First-principles data

compound & space group & case & functional & remark & result & experiment \\
\hline
CoMn$_3$ThB & P6/mmm & - & r2SCAN & - & magnetic moment 1.64 μB/atom & - \\
NiBaP$_2$ & Pmma & - & HSE06 & - & calculated band gap 0.96 eV & - \\
(SF2)(N3S3F3) & P1 & - & r²SCAN+rVV10 & - & density 2.24 g/cm³; energy above competing phases 403 meV/atom; cohesive energy 3.16 eV/atom & - \\
monoclinic Zn₂AsBr & P2 & +0.8% equibiaxial strain in (001) & HSE06@PBE & - & calculated band gap 1.20 eV & - \\
BaCuScTe3 & Cmcm & - & r²SCAN+rVV10 & - & density 6.00 g/cm³; energy above competing phases -32 meV/atom; cohesive energy 4.38 eV/atom & - \\
C15 Mo$_2$Hf & - & - & PBE & - & magnetic moment 0.00 μB/atom & - \\
Ga$_3$Ca$_4$Te & Cmcm & - & PBE & - & formation energy -0.74 eV/atom & - \\
Al$_{18}$Ga$_{28}$In$_2$N$_{48}$ doped with germanium & - & - & r²SCAN (Freysoldt) & - & (+/−) depth -0.654 eV; correlation energy U 1.38 eV; optical ionisation energy 1.03 eV & - \\
ZnGeN$_2$ & R-3m & - & PBEsol & - & lattice constant a 2.957 Å; lattice constant c 15.07 Å; density 7.249 g/cm³; mean distance to the nearest neighbour 2.078 Å; shortest distance from Zn to its first shell of neighbours 2.213 Å; longest distance from Zn to its first shell of neighbours 2.213 Å & - \\
RuAsP & Pmn2$_1$ & -2.25% uniaxial strain along [001] & GW (G0W0 from PBE) & - & calculated band gap 0.87 eV & unstrained RuAsP (phase not stated): optical gap 0.8 eV (298 K, approximate, sintered powder, diffuse reflectance) \\
KTi2CO2 & P-3m1 & - & phonons alone in r²SCAN, at 300 K & - & mean free path of electrons at 300 K in r2SCAN 5.6 nm & - \\
AlLaO$_3$ & I4/mcm & - & PBE & - & lowest optical phonon at the zone centre (negative if imaginary) -52.64 cm⁻¹; mean electronic relative permittivity 4.716; long-wavelength refractive index (mean over directions) 2.172 & AlLaO3 (perovskite, R-3c): electronic permittivity 4.51 (single crystal, FTIR reflectivity with factorized TO-LO fit); AlLaO3 (phase not stated): refractive index 4.98 (at 299792 nm, at 1 THz) \\
LiMnPdGe & F-43m & double counting: fixed, kelvin: 600 & PBEsol+DMFT at 600 K with a fixed double counting & - & magnetic ions' share of the states at the poorer edge of the gap by DMFT, taken as 0 if there is no gap or a wide band sets it 0.0 % & - \\
HfSSe & P3m1 & sheet, 5 layers & PBE+D3(BJ) & - & cleavage energy 0.45 J/m2 & - \\
CuPt-ordered In$_{0.5}$Ga$_{0.5}$P & - & - & PBE & - & formation energy -0.30 eV/atom & - \\
W$_2$Cs$_3$F$_9$ & R3m & - & r²SCAN+U & - & magnetisation 0.00 T; lead of parallel spins over the best other order -274 meV per magnetic atom & - \\
Cr$_2$MnO$_6$ & P2$_1$ & - & r²SCAN+U & - & largest atomic moment 2.69 μB; magnetisation 0.96 T; size of the spin polarisation at Fermi level 100 %; lead of parallel spins over the best other order 11.6 meV per magnetic atom & - \\
zinc-blende BSb & - & - & PBEsol & - & density 6.142 g/cm³; mean distance to the nearest neighbour 2.266 Å; lattice constant a 5.234 Å; mean distance from the Sb site to its 4 nearest neighbours 2.266 Å & - \\
TiLuO$_3$Cl & C2/m & - & HSE06 & - & calculated band gap 4.80 eV & - \\
ZnPbMgS$_3$ & P3m1 & - & HSE03 & - & calculated smallest direct gap 2.190 eV & - \\
CuNb$_2$C MAX phase & - & - & r²SCAN+rVV10 & - & calculated band gap 0.00 eV & - \\
Fe4TlSb12 & Im-3 & double counting: fixed, kelvin: 600 & PBEsol+DMFT at 600 K with a fixed double counting, paramagnetic & - & paramagnet's gap by DMFT 0.0 eV; mass enhancement by DMFT 1.8; electronic heat capacity coefficient γ by DMFT, per formula unit 163.1 mJ/(mol K²); paramagnet's largest lasting local moment along one axis by DMFT 0.9 μB; largest instantaneous local moment along one axis by DMFT 1.84 μB & - \\
HgPd$_2$Sb$_2$ & P2$_1$/m & no spin & r²SCAN+rVV10 & - & shear modulus 19.6 GPa; Young's modulus 54.4 GPa & - \\
TiPbO$_3$ & P4mm & +2% biaxial strain in the (001) plane & optB88-vdW & - & volume 12.9 Å³/atom & unstrained TiPbO3 (P4mm): volume 12.62 Å³/atom (298 K, diffraction) \\
Al$_3$NiMg$_3$Si$_2$ & P-62m & - & r2SCAN & - & formation energy -0.23 eV/atom & - \\
zinc-blende BN & - & - & PBEsol & - & volume 5.9 Å³/atom & volume 5.91 Å³/atom (diffraction) \\
Ga$_4$Au$_4$Ba & I4/m & no spin & r2SCAN & - & calculated band gap 0.00 eV & - \\
antiperovskite InTi$_3$N & - & - & PBEsol & - & volume 14.3 Å³/atom & - \\
Pb$_2$Ag$_2$LuLa(0001) slab & P3m1 & - & r2SCAN & on the second side of (0001), nearest to La & energy of CH4's fragments side by side in r2SCAN 0.04 eV & - \\
Bi$_2$Cs$_3$Br$_9$ perovskite & - & - & SevenNet-l3i5 (machine-learned potential) & - & volume 42.4 Å³/atom & volume 38.79 Å³/atom (diffraction) \\
AuAgRa & P-6m2 & - & anisotropic Eliashberg theory in PBEsol, with spin-orbit coupling & - & superconducting temperature by anisotropic Eliashberg theory, with spin-orbit coupling 0.0 K & - \\
RbAu & Pm-3m & - & r²SCAN+rVV10 & - & density-of-states mass of the electrons 0.64 mₑ; electron mass in the lightest direction 0.25 mₑ; electron mass in the heaviest direction 0.25 mₑ; electrons' distance to the next band at their edge 4.50 eV; density-of-states mass of the holes 0.16 mₑ; hole mass in the lightest direction 0.17 mₑ & - \\